Simulation summary

formula; space group; case; theory; remark; result; experiment
barium titanate; No. 20; -; r2SCAN+D3(BJ)-ATM; -; "theoretical maximum gap around the Fermi energy 2.477 eV; theoretical energy gap between occupied and unoccupied states 2.477 eV"; BaTiO3 (tetragonal, P4mm): band gap 3.2 eV (approximate)
BaLu2O4; Fd-3m; Hf substituting for Lu, 25% Hf; DFT-HSE06; -; "theoretical maximum gap around the Fermi energy 4.213 eV; theoretical energy gap between occupied and unoccupied states 0.000 eV"; -
sodium germanate; No. 8; neutral O self-interstitial, 36-atom cell; r2SCAN+rVV10; -; "theoretical maximum gap around the Fermi energy 2.820 eV; theoretical energy gap between occupied and unoccupied states 2.820 eV"; -
zinc-blende cadmium sulfide; -; Cd-site Mo, 1 in 16; mBJ; -; "theoretical maximum gap around the Fermi energy 2.323 eV; theoretical energy gap between occupied and unoccupied states 0.414 eV"; undoped CdS (cubic, F-43m): band gap 2.41 eV
hexagonal GaO₃Y; No. 185; Y-site Lu (site 1 of 2), 1 in 6; DD-PBE0; -; "theoretical maximum gap around the Fermi energy 5.495 eV; theoretical energy gap between occupied and unoccupied states 5.495 eV"; -
RbAgSe₃ (rubidium silver selenide); No. 15; Se-site S (4-fold site), 1 in 18; HSEsol; -; "theoretical maximum gap around the Fermi energy 1.258 eV; theoretical energy gap between occupied and unoccupied states 1.258 eV"; -
ordered Cd₀.₆₂₅Zn₀.₃₇₅S; No. 156; Cd-site Ga (site 2 of 5), 1 in 15; DFT-HSE06; -; "theoretical maximum gap around the Fermi energy 1.807 eV; theoretical energy gap between occupied and unoccupied states 0.000 eV"; -
O₅SeU; No. 11; -; HSE06+D3(BJ); -; "theoretical maximum gap around the Fermi energy 3.798 eV; theoretical energy gap between occupied and unoccupied states 3.798 eV"; -
Sr₃Al₂MoO₉ (strontium aluminum molybdenum oxide); No. 164; -; DD-r2SCANH; -; "theoretical maximum gap around the Fermi energy 3.326 eV; theoretical energy gap between occupied and unoccupied states 3.326 eV"; -
Cu₂GeO₄; No. 70; Ge-site Ta, 1 in 4; DFT-HSE06; not the ground state; "theoretical maximum gap around the Fermi energy 2.535 eV; theoretical energy gap between occupied and unoccupied states 0.000 eV; total spin moment per cell 7 μB; maximum local spin moment 0.664 μB"; -
HfSe (hafnium selenide); No. 109; -; DFT-HSE06; -; "theoretical maximum gap around the Fermi energy 0.218 eV; theoretical energy gap between occupied and unoccupied states 0.218 eV"; -
BaB2GeO6; R-3; N substituting for O, 1 in 24; RS-DDH; -; "theoretical maximum gap around the Fermi energy 4.891 eV; theoretical energy gap between occupied and unoccupied states 4.891 eV; total spin moment per cell 1 μB; maximum local spin moment 0.513 μB"; -
Al4P2AsSb; Amm2; neutral Sb-on-P antisite, 48-atom cell; DFT-r2SCAN; -; "theoretical maximum gap around the Fermi energy 0.810 eV; theoretical energy gap between occupied and unoccupied states 0.810 eV"; -
Ta₂SnO₆ (tantalum tin oxide); No. 15; Ta-site vanadium, 12.5% V; DFT-HSE06; -; "theoretical maximum gap around the Fermi energy 2.066 eV; theoretical energy gap between occupied and unoccupied states 2.066 eV"; -
PtS₇Sn₃Te; No. 160; neutral Sn vacancy, 24-atom cell; DFT-r2SCAN; doubtful; theoretical maximum gap around the Fermi energy 0.318 eV; -
Sr₃InRhO₆ (strontium indium rhodium oxide); No. 167; -; WC; -; "theoretical maximum gap around the Fermi energy 1.494 eV; theoretical energy gap between occupied and unoccupied states 1.494 eV"; -
CsLaS₂ (cesium lanthanum sulfide); No. 166; S-site P, 1 in 14; vdW-DF-cx; -; "theoretical maximum gap around the Fermi energy 1.582 eV; theoretical energy gap between occupied and unoccupied states 0.054 eV"; -
hexagonal GaTe; P63/mmc; Sn substituting for Te, 1 in 16; HSE06+D3(BJ); -; "theoretical maximum gap around the Fermi energy 0.550 eV; theoretical energy gap between occupied and unoccupied states 0.550 eV"; GaTe (P63/mmc): smallest direct gap 1.45 eV (film, optical transmission)
ordered WS₁.₅Te₀.₅; -; 2D form; r2SCAN+D3(BJ); -; "theoretical maximum gap around the Fermi energy 1.689 eV; theoretical energy gap between occupied and unoccupied states 1.689 eV"; -
BaCo3NiO8; R-3m; -; DFT-HSE06; doubtful; theoretical maximum gap around the Fermi energy 0.894 eV; -
ordered Ga₀.₅Al₀.₅As₀.₅Sb₀.₅; No. 115; As-site P, 1 in 8; PBEsol+D3(BJ); -; "theoretical maximum gap around the Fermi energy 0.438 eV; theoretical energy gap between occupied and unoccupied states 0.438 eV"; -
CdHg₅Te₆ (cadmium mercury telluride); No. 156; neutral Te vacancy (site 5 of 6), 36-atom cell; DFT-HSE06; -; "theoretical maximum gap around the Fermi energy 0.255 eV; theoretical energy gap between occupied and unoccupied states 0.255 eV"; -
half-Heusler RhSbZr; -; Zr-site Hf, 1 in 8; DSH; -; "theoretical maximum gap around the Fermi energy 1.344 eV; theoretical energy gap between occupied and unoccupied states 1.344 eV"; -
MgZn₂O₃ (magnesium zinc oxide); No. 38; Zn-site Mn (site 3 of 4), 1 in 8; SOGGA11-X; doubtful; theoretical maximum gap around the Fermi energy 3.939 eV; MgZn2O3 (alloy, P63mc): band gap 3.99 eV (film, optical transmission)
lithium aluminum selenide; No. 122; -; RS-DDH; -; "theoretical maximum gap around the Fermi energy 4.338 eV; theoretical energy gap between occupied and unoccupied states 4.338 eV"; LiAlSe2 (Pna21): band gap 3.6 eV (powder, optical band gap)
ordered PtS₀.₅Se₁.₅; -; 2D form; rVV10; -; "theoretical maximum gap around the Fermi energy 1.436 eV; theoretical energy gap between occupied and unoccupied states 1.436 eV"; -
In4Se3S; -; neutral Se vacancy (site 3 of 6) in a sheet, 32-atom cell; DFT-HSE06; -; "theoretical maximum gap around the Fermi energy 1.147 eV; theoretical energy gap between occupied and unoccupied states 1.147 eV"; -
Cu3AsS4; Pmn21; Br substituting for S (site 2 of 3), 1 in 16; PBEsol+D3; -; "theoretical maximum gap around the Fermi energy 1.106 eV; theoretical energy gap between occupied and unoccupied states 0.000 eV"; undoped Cu3AsS4 (enargite, Pmn21): band gap 1.28 eV
alpha-quartz silica; No. 154; Si-site Be, 1 in 9; B3PW91; -; "theoretical maximum gap around the Fermi energy 4.911 eV; theoretical energy gap between occupied and unoccupied states 2.503 eV; total spin moment per cell 2 μB; maximum local spin moment 0.428 μB"; undoped SiO2 (quartz, P3121): band gap 9.3 eV (single crystal, 298 K, indirect)
AgLa₃Se₇Si; No. 173; Se-site As (site 1 of 3), 1 in 28; CAM-B3LYP; doubtful; theoretical maximum gap around the Fermi energy 3.591 eV; -
A-gadolinium oxide; -; -; PBEsol+SOC; -; "theoretical maximum gap around the Fermi energy 2.879 eV; theoretical energy gap between occupied and unoccupied states 2.879 eV"; Gd2O3 (cubic, Ia-3): band gap 5.4 eV
Ba₄O₃ (barium oxide); No. 215; O-site Se, 1 in 12; DFT-HSE06; -; "theoretical maximum gap around the Fermi energy 1.679 eV; theoretical energy gap between occupied and unoccupied states 0.414 eV"; -